DFT results

HSE gives Li3NdPm2Te6 [C2/m] (remark: 4f levels left out) a calculated direct gap E_g^dir of 2.03 eV, a bandgap calculated with spin–orbit coupling (SOC) of 1.09 eV and a calculated minimum vertical band gap in the presence of SOC of 1.97 eV. HSE gives EuPtSbO6 [P-31c] a calculated direct gap E_g^dir of 2.24 eV. MS2 predicts that sodium nitrite (NaNO2) [Imm2, orthorhombic] has a calculated direct gap E_g^dir of 3.15 eV. In experiments on it, the optical gap is 3.22 eV (77 K, optical absorption onset). HSE predicts that Cl8In3Na3V [R-3m, rhombohedral] has a calculated direct gap E_g^dir of 2.34 eV. GW (G0W0@r²SCAN) gives InS3Si [P-31m, trigonal] a calculated direct gap E_g^dir of 3.24 eV, a QP weight at the VBM of 0.77, a renormalisation factor Z at the conduction-band minimum of 0.80, a bandgap calculated with spin–orbit coupling (SOC) of 2.43 eV and a calculated minimum vertical band gap in the presence of SOC of 3.22 eV. HSE gives Ba3(AsO4)2 [R-3m] a calculated direct gap E_g^dir of 6.54 eV, a theoretical density of 5.55 g/cm3 and an E_compound − E_competing phases of -152 meV per atom. As measured, it has a density of 5.6 g/cm³ (trigonal). HSE predicts that Na4BaBi2 [R-3m] has a calculated direct gap E_g^dir of 0.67 eV, a bandgap calculated with spin–orbit coupling (SOC) of 0.08 eV and a calculated minimum vertical band gap in the presence of SOC of 0.08 eV. HSE gives CdO4TiZn [Cmcm, orthorhombic] a calculated direct gap E_g^dir of 4.40 eV and a bandgap calculated with spin–orbit coupling (SOC) of 4.16 eV.